First-principles data

Q: What does an estimate of Ce³⁺'s light (PBEsol ΔSCF and a learned potential's force constants) give for CaSiN2 [I-42d]?
A: The estimated Stokes shift of Ce³⁺ is 0.20 eV and the estimated width of each of Ce³⁺'s two emission bands at 300 K is 181 meV.